1. Gd3La5O12 [P1, No. 1], (0 1 0) facet, outermost layer GdO3, subsurface La and, on the other side, outermost layer Gd, subsurface 2 O: DFT-r2SCAN mean surface energy 1.00 J/m², filled surface states above valence top 0.29 eV, empty surface states below conduction bottom 0.62 eV, mean tensile surface stress averaged over directions 0.4 N/m
2. RhFeZr2 [Cmmm, No. 65]: DFT-HSE06 calculated band gap 0.00 eV
3. In2Ge3Bi2 [Pnnm, No. 58]: r²SCAN+rVV10 volume 26.9 Å³ per atom
4. Rb4Ca3Br10 [I4/mmm]: DFT-HSE06 calculated band gap 5.33 eV
5. ordered Hf0.5Ti1.5CAs [P3m1, No. 156]: DFT-r2SCAN plasma frequency 3.94 eV, rms Fermi velocity 3.44 ×10⁵ m/s, resistivity times mean free path 11.7 ×10⁻¹⁶ Ω m², lowest plasma frequency 3.59 eV, highest plasma frequency 4.10 eV, resistivity times mean free path along best axis 11.1 ×10⁻¹⁶ Ω m²
6. C4H4N4O [P21/c, No. 14]: r²SCAN+rVV10 shifted to the HSE06 gap onset of direct absorption at 1 per μm 4.84 eV, calculated onset above band gap 0.07 eV, onset of direct absorption at 10 per μm 6.08 eV, direct absorption at 589 nm 0.00 per μm, efficiency of an ideal solar cell 0.5 μm thick by direct absorption 0.0 %
7. RhNiSi4 [P4/mmm, No. 123]: PBEsol+DMFT largest lasting moment of a d shell in the paramagnet 0.021 μB, largest instantaneous moment of a d shell 1.123 μB, mass enhancement of the quasiparticles 1.030
8. Sr2Nb5O9(001)/SrO(100): r²SCAN+rVV10 shortest distance across 2.36 Å, interface dipole 1.41 eV
9. Ta3TiSr4O12 [P4/mmm, No. 123]: DFT-r2SCAN width of the clear window above the lowest plasmon 2.71 eV, width of the hyperbolic range of photon energy 0.00 eV, chroma C* 74, lightness L* 41, redness a* 65, yellowness b* 35
10. Hf2CrRh [P4/mmm]: DFT-r2SCAN interband ε2 (3 eV) 16, interband ε2 (5 eV) 11
11. Mo2TbRbO8 [P-3m1, No. 164]: DFT-r2SCAN hole mass (in the ab plane) 3.7 m_e, hole mass (along c) 4.9 m_e
12. EuBe2B2O6 [Fddd, No. 70]: DFT-r2SCAN electron mass (along a) 0.36 m_e, electron mass (along b) 0.55 m_e, electron mass (along c) 0.68 m_e
13. Pd5NiC2 [C2, No. 5]: DFT-r2SCAN formation energy 0.15 eV per atom
14. SmSr2SbO6 [P21/c, No. 14], Sm-on-Sr antisite defect, at the allowed chemical potentials that minimize its formation energy: r²SCAN with HSE06 band edges formation energy with Fermi level in mid gap 0.16 eV
15. monoclinic TbO2H: DFT-r2SCAN electron density of states mass 0.47 m_e, effective density of conduction states at 300 K 8e+18 per cm³, distance to the next conduction band 0.51 eV, hole mass 1.7 m_e, hole density of states mass 2.2 m_e, effective density of valence states at 300 K 8.4e+19 per cm³
16. CaCN2(01-12)/cubic GaN(110): r²SCAN+rVV10 work of separation 1.01 J/m², shortest distance across 2.03 Å, interface dipole -1.67 eV
17. α-KHF2, K vacancy, at the allowed chemical potentials that minimize its formation energy: r²SCAN with HSE06 band edges (remark: further charges may be stable) formation energy with Fermi level in mid gap -0.93 eV
18. KHICl [Pm]: r²SCAN+rVV10 quadrupole coupling size (H) 0.107 MHz, highest NQR line (H) 0.081 MHz, field gradient Vzz (I) 12.8 ×10²¹ V/m², field gradient's asymmetry (I) 0.08, quadrupole coupling size (I) 213 MHz, highest NQR line (I) 63.8 MHz
19. SiP [P63/mmc, No. 194]: DFT-HSE06 calculated least direct gap 2.66 eV, density 2.16 g/cm³, energy above competing phases 13 meV/atom; vs measured: SiP (Cmc21): band gap 1.71 eV, density 2.4 g/cm³ (powder)
20. Cu2AgPSe4 [I-42m, No. 121], (1 1 0) facet, outermost layer Se, subsurface 2 Cu: DFT-r2SCAN work function 5.59 eV
21. cubic diamond (C): HSEsol calculated band gap 5.29 eV; vs measured: band gap 5.4 eV (diamond, 298 K)
22. Pb4Au3CuEu2 [C222, No. 21]: DFT-r2SCAN magnetic moment 1.40 μB per atom
23. In2Te3 [Imm2]: r²SCAN+rVV10 gap slope with pressure 44.6 meV/GPa, calculated gap slope with log volume -1.10 eV, calculated least direct gap slope with log volume -0.75 eV, hydrostatic bulk modulus 24.7 GPa
24. IrSe2F [P3m1, No. 156]: r²SCAN+rVV10 formation energy -0.71 eV per atom